Calculated properties

Calculations on CaIrO3F in Pc, monoclinic with r2SCAN yield a magnetic moment of 0.0 μB per atom.

Calculations on BaPt(SO4)2 in C2/m with r2SCAN (remark: without LO-TO splitting) yield a highest Γ-point phonon frequency of 1258 1/cm.

With r2SCAN+U+rVV10, we obtain for Rb2AgCrCl6 in Fm-3m, cubic a mean Bader effective charge QB of Rb of 0.88 e, a mean Bader effective charge QB of Ag of 0.70 e, a mean Bader effective charge QB of Cr of 1.64 e and a mean Bader effective charge QB of Cl of -0.68 e.

Calculations on the (100) surface plane of Se2S in C2, monoclinic (Se-terminated, with S beneath, from the bulk band edges) with r2SCAN+rVV10 yield an E_vac − E_VBM of 5.3 eV.

Calculations on Li_Zn in Zn2SnSiAs4 in I-4, tetragonal (Wyckoff 2c, x = 0, y = 0.5, z = 0.25, in the chemical potential limit that most favors the defect) with r2SCAN with HSE06 band edges yield a midgap formation energy of 0.11 eV.

Calculations on Y4Al3 in P6/mmm, hexagonal with r2SCAN yield a magnetic moment of 0.0 μB per atom.

With r2SCAN, we obtain for Zr2Ru3Sb2 in R3m, rhombohedral an energy above the convex hull of 0.0 meV/atom, a cohesive energy of 5.75 eV per atom, a crystal density of 9.42 g cm⁻³ and a heat of formation with spin-orbit effects included of -0.694 eV per atom.

Calculations on Cl_O in α-tristrontium phosphate in R-3m, rhombohedral (crystallographic site 6c, frac. coords. [0, 0, 0.33]) with r2SCAN with HSE06 band edges yield a (1+/1-) defect level above the top of the valence band of 4.73 eV and a (1+/1-) defect level below the bottom of the conduction band of 2.71 eV.

With r2SCAN+rVV10 with HSE06 band edges, we obtain for the rhombohedral Bi (01-12)/cubic Lu2O3 (100) interface (remark: this method failed a lab check: a barrier's change between two metals on one substrate) an electron injection barrier of 2.31 eV and a hole injection barrier of 3.41 eV.

With PBEsol, we obtain for HfZrN2 in C2/m, monoclinic ((001) biaxial strain, ε∥ = +1%, ε⊥ = 0) a density of electronic states g(E) within roughly 0.4 eV on either side of the Fermi level of 0.315 states/eV per atom, an energy difference ΔE with respect to the unstrained lattice of 4.407 meV/atom and an average in-plane stress (σxx + σyy)/2 (tensile > 0) of 6.243 GPa.

With r2SCAN, we obtain for Ba6RhPd2Pt in R3, rhombohedral a density of states at the Fermi level with spin-orbit coupling of 0.61 per eV per atom.

With PBEsol, we obtain for cobalt monoaluminide (CoAl) in P213, cubic (fixed PtAl cell) a density of electronic states g(E) within roughly 0.2 eV on either side of the Fermi level of 1.177 states/eV per atom, a spin polarisation in the vicinity of the Fermi level of -50.95 % and a maximum site-projected spin moment of 0.954 μB.

With r2SCAN+rVV10, we obtain for C2H5NaO6P2Zn in P21/c, monoclinic a shear elastic modulus of 21.7 GPa, a modulus of elasticity in tension of 54.3 GPa, a Poisson's ratio of 0.25, a crystal density of 2.56 g cm⁻³, a bulk modulus (K) of 35.1 GPa and an AU of 0.38.

With r2SCAN, we obtain for Fr2RbZrOF5 in I4mm, tetragonal an EFG Vzz (Fr) of 9.24 ×10²¹ V/m², a quadrupole asymmetry parameter for francium of 0.91, an EFG Vzz (Rb) of -2.38 ×10²¹ V/m², a quadrupole asymmetry parameter for rubidium of 0.00, a magnitude of the Rb quadrupole coupling constant of 7.69 MHz and a highest-frequency Rb NQR line of 3.85 MHz.

With HSE06+SOC, we obtain for Ge3SeS2 in P21/m, monoclinic an intrinsic S at T = 600 K (DOS scattering model) of -599 μV K⁻¹ and an intrinsic S at T = 900 K (DOS scattering model) of -352 μV K⁻¹.

With PBEsol, we obtain for RbPdH3 in P63/mmc, hexagonal a lowest ω_opt(Γ) (< 0 if imaginary) of 37.82 1/cm.

With r2SCAN, we obtain for Ti5VIr6 in Immm, orthorhombic an elastic stiffness constant C44 of 117 GPa, an elastic stiffness constant C55 of 167 GPa and an elastic stiffness constant C66 of 90.8 GPa.

Calculations on r-boron nitride in R3m, rhombohedral with r2SCAN and r2SCAN+rVV10 yield an ε∞ of 3.89, an ionic contribution to the dielectric constant of 1.35, an index of refraction (n) of 1.97, a birefringence Δn of 0.485, a R (below Eg) of 0.107 and a high-frequency polarizability α∞ of 2.06 Å³ per formula unit. In experiments on BN (cubic, F-43m), the refractive index is 2.12. In experiments on BN (hexagonal layered (hBN), P63/mmc), the size of the birefringence is 0.9 (single crystal, at 250 nm, optically negative, imaging spectroscopic ellipsometry). In experiments on BN (phase not stated), the electronic permittivity is 4.5 (optical dielectric constant).

With HSE06, we obtain for CuTe2Cl in P21/c, monoclinic a calculated energy band gap of 1.2 eV. Experiment gives it an optical gap of 1.2 eV (single crystal, 298 K, spectral reflectance).

With r2SCAN, we obtain for LiCu2Sn in P63/mmc, hexagonal (remark: metallic, and in good metals electrons carry most of the heat) a bulk/shear modulus ratio of 1.70, a longitudinal acoustic velocity of 4.68 km/s, a transverse sound velocity of 2.69 km/s, a mean acoustic wave velocity of 2.98 km/s, a Debye temperature θD of 360 K and a minimal lattice thermal conductivity (k_min) of 0.92 W/m-K.

Calculations on SrMg2MoN4 in Pmn21, orthorhombic with r2SCAN yield an electron effective mass along the c axis of 1.6 mₑ, an electron mass parallel to the a-axis of 1.9 mₑ and an electron mass parallel to the b-axis of 11 mₑ.

Calculations on PdPt3In in Pnma with r2SCAN yield a resistivity × MFP, worst axis of 20.3 ×10⁻¹⁶ Ω m².

Calculations on SnC2N2S2 in P-1 with rev-vdW-DF2 (remark: doubtful: it includes the strain energy of another functional's geometry) yield a formation energy per atom of 0.1 eV per atom.

With HSE06+SOC, we obtain for electrons in KAsO2 in Pbcm a thermoelectric power at 600 K and a carrier density of 1e+18 cm⁻³ of -787 μV K⁻¹, a thermoelectric power at 600 K and a carrier density of 1e+19 cm⁻³ of -589 μV K⁻¹, a thermoelectric power at 600 K and a carrier density of 1e+20 cm⁻³ of -391 μV K⁻¹ and a thermoelectric power at 600 K and a carrier density of 1e+21 cm⁻³ of -198 μV K⁻¹.